In₂LaPd₄Sr (P6̄m2) was studied in r²SCAN, where its ρ(300 K) equals 17.0 μΩ-cm.
Within r²SCAN, Ba₅Mg₆Sr (Immm) is found to have a lightness in the CIE L*a*b* color space of 79, an a* of -5, a CIELAB b* of 2 and a chroma (C*ab) of 5.
Within r²SCAN, In₂Mg₂O₅ (P6₃/mmc) is found to have an average electron effective mass of 0.28 m_e.
Within r2SCAN+D4, O₃P₄S₆(221̄) (P2₁/m) is found to have a surface energy per unit area of 0.13 J m⁻².
cubic ZrMo₂(111) on cubic Mg₂Sn(111) was studied in r2SCAN+rVV10 (remark: this method failed a lab check: work of separation), where its interfacial work of separation equals 2.66 J m⁻².
Ni₂O₆SbTl (R3) was studied in HSE, where its computed bandgap equals 1.93 eV.
Within MS1, Pd₃Ta (Pmmn) is found to have a formation energy of -0.53 eV per atom. Experimentally, Pd3Ta (I4/mmm) has a formation enthalpy of -0.3742 eV/atom (direct synthesis calorimetry at 1473 K).
Within r2SCAN+U+rVV10, RbZn2MnCl8 (P-1) is found to have a Cl 3p electron count per atom (filled states) of 5.6 and a VBM-referenced center of mass of the occupied Cl 3p partial DOS of -2.04 eV.
Ir₃Se₄Te₂ (C2/m) was studied in r²SCAN, where its lightness in the CIE L*a*b* color space equals 71, its a* equals 2, its CIELAB b* equals -5 and its chroma (C*ab) equals 5.
MgZn4SeTe4 (Imm2) (+2.4% uniaxial strain along [001]) was studied in GGA-PBEsol (remark: doubtful), where its ε∞ (isotropic average) equals 8.073 and its orientationally averaged refractive index in the long-wavelength limit equals 2.841.
Ba3CrN4 (Pnma) was studied in r²SCAN, where its ΔE(VB1–VB2) equals 0.00 eV.
Nb3IrN (Cmcm) was studied in r²SCAN, where its N-site Vzz equals 0.60 ×10²¹ V/m², its (Vxx − Vyy)/Vzz at the N site equals 0.67, its N NQCC (absolute value) equals 0.296 MHz and its highest zero-field quadrupole resonance frequency of the N nuclei equals 0.271 MHz.